tetragonal TiVRu$_{2}$Si$_{4}$ (P4/mmm, tetragonal) / DFT (PBEsol) / bulk modulus 209 GPa
PdAu2Ga4 (C2/m) / r2SCAN meta-GGA / Drude plasma frequency 5.78 eV / √⟨v_F²⟩ 9.27 ×10⁵ m/s / resistivity–mean free path product (ρλ) 14.3 ×10⁻¹⁶ Ω m² / smallest intraband plasma frequency 4.80 eV / max. plasma freq. 6.65 eV / ρλ along the most favorable axis 11.4 ×10⁻¹⁶ Ω m²
monoclinic Mn$_{2}$RuSe$_{4}$ (C2/m, monoclinic), Mössbauer hyperfine parameters of 99Ru / r2SCAN meta-GGA / Ru isomer shift δ (vs. Ru metal) -0.64 mm/s / eQV_zz(Ru) -0.27 mm/s / V$_{zz}$ at the Ru nucleus -3.48 ×10²¹ V/m² / EFG asymmetry (Ru) 0.14
cubic Cu$_{3}$Si (Fm-3m, cubic) / r2SCAN meta-GGA / wavelength at the reflectance minimum 710 nm / reflectance at the dip 20 %
orthorhombic HfGeTe$_{4}$ (Cmc2$_{1}$, orthorhombic) / r2SCAN+rVV10 and r2SCAN / electron polaron coupling constant α 0.253 / electron polaron binding energy 4.0 meV / conduction-band polaron mass 0.39 m_e / hole Fröhlich parameter α$_{h}$ 0.290 / polaron binding energy E$_{p}$ (holes) 4.6 meV / polaron mass for holes 0.40 m_e
1L ZrSe$_{2}$ in contact with Ta(111) / r2SCAN+rVV10 with HSE06 band edges (remark: the sheet didn't stay whole; this method failed a lab check: a barrier's change between two contacts, against spectra) / electron injection barrier 0.409 eV / hole injection barrier 0.633 eV
hexagonal Y$_{3}$CuGeSe$_{7}$ (P6$_{3}$, hexagonal), Se vacancy, on the 6c site with fractional coordinates (0.09, 0.57, 0.75) / r2SCAN with HSE06 band edges (remark: further charges may be stable) / no-phonon line energy for electron trapping by the defect in charge state +2 1.21 eV / classical electron capture barrier for charge state +2 0.03 eV
tetragonal Cu$_{4}$Ag (I4/m, tetragonal) / r2SCAN meta-GGA / net magnetic moment μ 0.00 μB/atom
Fr2RbH3 (I4/mmm), -1% biaxial strain in the (100) plane / DFT (PBEsol) / wavenumber of the lowest-lying optical phonon at the Brillouin zone centre (negative if imaginary) 23.91 cm⁻¹ / average electronic part of the relative permittivity 3.601 / long-wavelength index of refraction (isotropic average) 1.898
Al$_{0.375}$Ga$_{0.625}$As$_{0.875}$P$_{0.125}$/AlP heterojunction, pseudomorphic on AlP$_{0.8125}$Sb$_{0.1875}$(001) / HSE06 + SOC / barrier height for electrons going from Al$_{0.375}$Ga$_{0.625}$As$_{0.875}$P$_{0.125}$ to AlP -0.673 eV / barrier height for holes going from Al$_{0.375}$Ga$_{0.625}$As$_{0.875}$P$_{0.125}$ to AlP 0.764 eV / calculated band gap of Al$_{0.375}$Ga$_{0.625}$As$_{0.875}$P$_{0.125}$ 1.901 eV / calculated band gap of AlP 1.992 eV
hexagonal LiTlCrO$_{4}$ (P6$_{3}$, hexagonal) / r2SCAN meta-GGA / G-modulus 12.8 GPa / elastic modulus 34.0 GPa / Poisson's ratio (μ) 0.32 / ρ$_{calc}$ 4.85 g/cm³ / hydrostatic bulk modulus 31.4 GPa / universal anisotropy index A^U 0.21
tetragonal Sc$_{3}$B$_{2}$N$_{5}$ (I-4m2, tetragonal) / MGGAC / hole eff. mass (directional harmonic avg.) 1.619 m_e
triclinic SrSi$_{7}$P$_{10}$ (P1, triclinic) / HSE06 hybrid DFT / calculated lowest direct bandgap 1.48 eV / calculated electronic band gap E$_{g}$ with SOC included 1.36 eV
Sc8AsP3Te4 (R-3m) / r2SCAN+SOC / calculated E$_{g}$ 0.00 eV
hexagonal SrSn$_{2}$ (P6$_{3}$mc, hexagonal) / r2SCAN meta-GGA / interband imaginary permittivity ε″ at 0.5 eV 2.5 / interband imaginary permittivity ε″ at 0.75 eV 3.2 / interband imaginary permittivity ε″ at 1 eV 4.9 / interband imaginary permittivity ε″ at 1.25 eV 6.0 / interband imaginary permittivity ε″ at 1.5 eV 9.3 / interband imaginary permittivity ε″ at 2 eV 18
rhombohedral NiGa$_{2}$SnO$_{6}$ (R3, rhombohedral) / r2SCAN+U / net magnetic moment μ 0.00 μB/atom
rhombohedral Na$_{3}$Sc$_{3}$RhO$_{8}$ (R-3m, rhombohedral) / r2SCAN meta-GGA / distance between the nearest rhodium and oxygen atoms 2.03 angstrom / distance between the nearest scandium and oxygen atoms 2.10 angstrom / distance between the nearest sodium and oxygen atoms 2.41 angstrom
orthorhombic W$_{2}$V$_{3}$ (Fmmm, orthorhombic) / MACE-MPA-0 (machine-learned potential) (remark: without LO-TO splitting) / maximum zone-center phonon frequency (no LO-TO splitting) 268 cm⁻¹
EuCa2BaSb2O (#107) / HSE06 hybrid DFT / calculated E$_{g}$ 0.76 eV
tetragonal MgCuAg (P4/nmm, tetragonal) / r2SCAN meta-GGA / worst-axis ρ$_{0λ}$ 10.7 ×10⁻¹⁶ Ω m²
tetragonal WPt$_{6}$In (P4/mmm, tetragonal) / r2SCAN meta-GGA / EFG asymmetry (W) 0.00 / V$_{zz}$ at the In nucleus 2.54 ×10²¹ V/m² / EFG asymmetry (In) 0.00 / size of the In NMR quadrupolar coupling C$_{Q}$ 47.4 MHz / frequency of the uppermost In NQR line 7.90 MHz
cubic Cd$_{3}$SbI$_{3}$ (Pm-3m, cubic) / optB88-vdW / calculated E$_{g}$ 0.00 eV
rhombohedral Sr$_{2}$AgO$_{2}$Cl (R-3m, rhombohedral) / r2SCAN meta-GGA / formation enthalpy -2.29 eV per atom
Cu2MnAlTe4 (I-42m) / r2SCAN+rVV10 / magnetization 0.21 T / Fermi-level spin polarization 96 %
Ta2N (P-31m) / r2SCAN meta-GGA / per-axis rms displacement of Ta atoms from equilibrium at 298 K 0.050 angstrom / per-axis rms displacement of N atoms from equilibrium at 298 K 0.057 angstrom
triclinic CrTiO$_{3}$ (P-1, triclinic) / r2SCAN+U / average volume per atom 10.2 Å3/atom
Zr$_{3}$In/ZnO(000-1) interface / r2SCAN meta-GGA / energy per unit interface area -4.43 J m-2
Ta$_{4}$AlC$_{3}$ MAX phase, (10-10) slab / r2SCAN meta-GGA / work function 3.79 eV
tetragonal Ag$_{3}$SbS$_{4}$ (I-42m, tetragonal), Ag vacancy, site at 0 0 0, multiplicity 2, Wyckoff letter a / HSE06 hybrid DFT / (-/0) charge transition level above the VBM 0.08 eV / (-/0) charge transition level below the CBM 1.08 eV
monoclinic GaAl$_{2}$Te$_{3}$ (C2/m, monoclinic) / r2SCAN+rVV10 / energy above hull (E$_{hull}$) 2 meV atom⁻¹ / cohesive energy E$_{c}$ 3.44 eV per atom / ρ$_{calc}$ 4.50 g/cm³ / spin-orbit-corrected formation energy per atom -0.431 eV per atom
ottemannite Sn$_{2}$S$_{3}$ (Pnma, orthorhombic) / BLYP (remark: it relaxed far from the starting structure) / unit-cell parameter a 9.874 angstrom / lattice parameter b 3.875 angstrom / unit-cell edge length c 20.623 angstrom [measured: a = 8.878, b = 3.751, c = 14.02 Å (diffraction, on the paper's own axes)]
trigonal Fe$_{3}$AlSi$_{2}$ (P-3m1, trigonal) / r2SCAN meta-GGA / average volume per atom 10.5 Å3/atom